tetragonal Ga4Ba9 (I4/m, no. 87) by r²SCAN → volume per atom 42 Å³/atom
hexagonal GaMgLa (P-62m, no. 189) by r²SCAN → volume per atom 26 Å³/atom [experiment: volume = 25.56 Å³/atom (diffraction)]